Calculated properties

[HSE06 + spin-orbit coupling] PbSb2Te4 (R-3m, #166), mobile electrons: peak thermoelectric power factor per relaxation time at room temperature for a thermopower magnitude of 100 μV/K or more = 1.9 ×10¹⁰ W/(m K² s)
[r2SCAN+U] Ni3Se4O10Cl2 (C2/m, #12), at 300 kelvin: cubic-to-harmonic force ratio in percent at classical thermal displacements = 16
[DD-RSH-CAM] TiSnO4 (Cmmm), O vacancy, site 4j at 0 0.19 0.5 (remark: further charges may be stable; By its imaginary polar vibration the perfect crystal would distort at 0 K, and these numbers are for the undistorted form): charge-state transition level (+2/0) referenced to the VBM = 3.55 eV, charge-state transition level (+2/0) under the CBM = 0.94 eV
[r²SCAN] PdPtCuIn (Pmmm, #47): stiffness coefficient c44 = 81.1 GPa, stiffness coefficient c55 = 78.9 GPa, stiffness coefficient c66 = 85.8 GPa
[r²SCAN] L21 DyCu2In: median phonon energy weighted by contribution to the resistivity at 77 K = 8.9 meV
[r2SCAN+rVV10] La2PBr2 (P-3m1, #164) (remark: metallic, and in good metals electrons carry most of the heat): ratio of bulk modulus to shear modulus = 1.87, longitudinal wave speed c_L = 3.22 km/s, shear-wave speed c_s = 1.80 km/s, average speed of sound = 2.00 km/s, Debye temperature T_D = 189 K, κ_ph,min = 0.38 W/(m·K)
[PBE0] Re2P (Pnma, #62): average volume per atom = 13.4 Å3/atom [expt.: volume 13.62 Å³/atom (diffraction)]
[r²SCAN] La2ZrPt4Ga3 (P-4m2, #115): orbital-resolved DOS at E_F for La 5d (eV⁻¹ per La atom) = 0.87, orbital-resolved DOS at E_F for La 4f (eV⁻¹ per La atom) = 0.10, orbital-resolved DOS at E_F for Zr 4d (eV⁻¹ per Zr atom) = 1.25, orbital-resolved DOS at E_F for Pt 5d (eV⁻¹ per Pt atom) = 0.43, orbital-resolved DOS at E_F for Ga 4s (eV⁻¹ per Ga atom) = 0.042, orbital-resolved DOS at E_F for Ga 4p (eV⁻¹ per Ga atom) = 0.45
[r2SCAN + spin-orbit coupling] Ca5Te4Se (Immm, #71): undoped electrical conductivity over relaxation time along the a axis at 900 K = 0.00022 ×10¹⁸ per Ω m s, undoped electrical conductivity over relaxation time along the b axis at 900 K = 0.00021 ×10¹⁸ per Ω m s, c-axis electrical conductivity per relaxation time σ/τ of the undoped material at 900 K = 0.00017 ×10¹⁸ per Ω m s
[PBEsol] Fe5Co2Pd2Ni (P4/mmm): electronic DOS in a window of about ±0.4 eV centered on the Fermi energy = 0.867 states/eV per atom, spin polarization near the Fermi level = -52.29 %, polycrystalline shear modulus in the Voigt-Reuss-Hill approximation = 87.20 GPa, polycrystalline Young's modulus (Hill) = 229.6 GPa, elastic stiffness constant C11 = 329.9 GPa, elastic stiffness constant C12 = 108.0 GPa
[HSE06] CeWO4Cl (Pc), on the r2SCAN+U structure: theoretical band gap = 2.81 eV
[r²SCAN] Fe4Zn (Fmmm, #69): plasma frequency ω_p = 6.18 eV, Fermi velocity v_F (rms) = 5.80 ×10⁵ m/s, product of electrical resistivity ρ and carrier mean free path λ = 9.23 ×10⁻¹⁶ Ω m², minimum plasma energy ħω_p = 5.29 eV, Drude plasma energy (maximum over directions) = 6.78 eV, figure of merit ρλ along the optimal transport axis = 6.69 ×10⁻¹⁶ Ω m²